DFT results

With PBE+U, we obtain for Sr5V5O14 (space group P-3m1) a magnetic moment of 0.21 μB per atom.
Calculations on trigonal SrMnSO6 (space group P312, No. 149) with DD-RSH-CAM yield a magnetic moment of 0.33 μB per atom.
With PBEsol, we obtain for tetragonal Mn3P (space group I-4, No. 82) (-0.8% strain applied along the [001] axis) a magnetic moment of 0.22 μB per atom.
Calculations on Al2SbSe (space group R3m) with r2SCAN+D4 yield a magnetic moment of 0.00 μB per atom.
Calculations on monoclinic K2Y2PuS6 (space group C2/m, No. 12) with r2SCAN+rVV10 yield a magnetic moment of 0.36 μB per atom.
With r²SCAN, we obtain for monoclinic CaAg(SeO4)2 (space group C2/m, No. 12) a magnetic moment of 0.00 μB per atom.
Calculations on tetragonal PuCl4F (space group I4/m, No. 87) with r2SCAN+rVV10 yield a magnetic moment of 0.00 μB per atom.
With r²SCAN, we obtain for Au4MoO4 (space group P2/c) a magnetic moment of 0.00 μB per atom.
Calculations on MAB phase manganese aluminum boride with r²SCAN yield a magnetic moment of 0.00 μB per atom.
Calculations on rhombohedral KFe3Ti3NbO12 (space group R3, No. 146) with r2SCAN+U (remark: the magnetic order is undecided) yield a magnetic moment of 0.60 μB per atom.
With r2SCAN+rVV10, we obtain for orthorhombic Mn4FeGa (space group Immm, No. 71) a magnetic moment of 0.78 μB per atom.
Calculations on rhombohedral K2NaVF6 (space group R-3m, No. 166) with r2SCAN+U yield a magnetic moment of 0.20 μB per atom.
Calculations on orthorhombic TlTeF5 (space group Pnma, No. 62) with r2SCAN+rVV10 yield a magnetic moment of 0.00 μB per atom.
With r2SCAN+rVV10, we obtain for ZrSn2Se4 (space group Pbam) a magnetic moment of 0.00 μB per atom.
Calculations on tetragonal TlNi4O8 (space group I4/m, No. 87) with r²SCAN yield a magnetic moment of 0.08 μB per atom.
Calculations on Li7Fe5O12 (space group C2) with r2SCAN+U yield a magnetic moment of 0.00 μB per atom.
Calculations on tetragonal CeIrGaH (space group P4/nmm, No. 129) with r²SCAN yield a magnetic moment of 0.22 μB per atom.
Calculations on triclinic Lu4O5 (space group P1, No. 1) with r²SCAN yield a magnetic moment of 0.00 μB per atom.
With r2SCAN+U, we obtain for cubic Sr8MnFe7O24 (space group Pm-3m, No. 221) a magnetic moment of 0.78 μB per atom.
Calculations on K3Sc4Zr8O8N8 (space group R3m) with r²SCAN yield a magnetic moment of 0.00 μB per atom.
With HSE06, we obtain for Sr3CaHf4O12 (space group Pm) a magnetic moment of 0.00 μB per atom.
Calculations on HgC4F6 (space group P-1) with HSE06+D3 yield a magnetic moment of 0.00 μB per atom.
Calculations on tetragonal Co2CrGa (space group P4/mmm, No. 123) with r²SCAN yield a magnetic moment of 0.85 μB per atom. Experimentally, Co2CrGa (Fm-3m) has a saturation moment per atom of 0.7525 μB.
With HSE06+D3, we obtain for SbSiTe3 (space group C2/m) a magnetic moment of 0.00 μB per atom.
Calculations on cubic Th6Cd23 (space group Fm-3m, No. 225) with r²SCAN yield a magnetic moment of 0.07 μB per atom.
Calculations on monoclinic NbZrV2Se8 (space group P2/m, No. 10) (pressurized to 1 GPa) with rev-vdW-DF2 yield a magnetic moment of 0.14 μB per atom.
With r²SCAN, we obtain for hexagonal ErCuIn (space group P-62m, No. 189) (remark: 4f moments left out) a magnetic moment of 0.00 μB per atom.
Calculations on triclinic CuTc2O8 (space group P-1, No. 2) with r2SCAN+rVV10 yield a magnetic moment of 0.00 μB per atom.
Calculations on tetragonal Zr3Fe2Ir (space group P4/mmm, No. 123) with r²SCAN yield a magnetic moment of 0.20 μB per atom.
Calculations on monoclinic K3TlSc2S6 (space group C2/m, No. 12) with HSE06 yield a magnetic moment of 0.00 μB per atom.
Calculations on orthorhombic TiIn (space group Pmma, No. 51) with r²SCAN yield a magnetic moment of 0.00 μB per atom.
With r2SCAN+rVV10, we obtain for Ba4AgGa5Se12 (space group P-4) a magnetic moment of 0.00 μB per atom.